## KCuO2 in Cmcm
r²SCAN+SOC results
valence spin splitting: 0.00 meV
valence spin splitting coefficient α: 0.00 eV Å
conduction spin splitting: 0.00 meV
conduction spin splitting coefficient α: 0.00 eV Å

## ordered Hf₀.₅Ti₀.₅O₂ in P1̄, no. 2, free holes
r²SCAN+SOC results
highest power factor over relaxation time (300 K): 16 ×10¹⁰ W/(m K² s)
highest power factor over relaxation time (600 K): 39 ×10¹⁰ W/(m K² s)
highest power factor over relaxation time (900 K): 50 ×10¹⁰ W/(m K² s)

## antifluorite Li₂O, under uniaxial strain of +1.5% in the [001] direction
DFT-HSE06 results
calculated smallest direct gap: 7.074 eV
energy relative to the unstrained cell: 1.192 meV/atom
uniaxial stress, positive in tension: 3.201 GPa

## intermetallic FeRh₂In in P4/mmm, no. 123, under uniaxial strain of -3% in the [100] direction
DFT-PBEsol results
lowest optical phonon at the zone centre (negative if imaginary): 133.9 cm⁻¹

## Tl5Hg2I4Br5 in I4/mcm
r²SCAN+SOC results
valence spin splitting: 0.00 meV
valence spin splitting coefficient α: 0.00 eV Å
conduction spin splitting: 0.00 meV
conduction spin splitting coefficient α: 0.00 eV Å

## BiSeI in P21/m, +0.5% biaxial strain in the (100) plane
HSE06+D3(BJ) results
calculated smallest direct gap: 2.113 eV
lab value: BiSeI (Pnma): smallest direct gap = 1.39 eV (film, room-temperature photoluminescence peak)

## Sr₃TaP₃O in Pnma, no. 62
r²SCAN+rVV10 results
mean Bader charge (Sr): 1.49 e
mean Bader charge (Ta): 1.85 e
mean Bader charge (P): -1.67 e
mean Bader charge (O): -1.33 e

## Li₂SiO₃ in Cc, no. 9
HSE06+BSE results
binding energy of the lowest direct exciton: 1.291 eV
energy of the lowest bright exciton: 5.985 eV
refractive index at 589 nm with excitons: 1.678
lab value: Li2SiO3 (amorphous): refractive index = 1.559 (at 589 nm)

## AgHf₄Te₈ (silver hafnium telluride) in F4̄3m, no. 216
r²SCAN+rVV10 results
volume: 31 Å³/atom

## intermetallic Nb₁₄WFe in Cmmm, no. 65
DFT-r2SCAN results
states at Fermi level with spin-orbit coupling: 1.13 per eV per atom
cohesive energy with spin-orbit coupling: 6.30 eV/atom

## CrMnFe in I4mm
DFT-r2SCAN results
wavelength (dip in reflectance): 520 nm
reflectance (dip in reflectance): 52 %

## PuAm₂O₆ (plutonium americium oxide) in P3̄m1, no. 164
r²SCAN+U results
colour CIELAB (L*): 38
colour CIELAB (a*): -3
colour CIELAB (b*): -12
colour CIELAB (C*): 12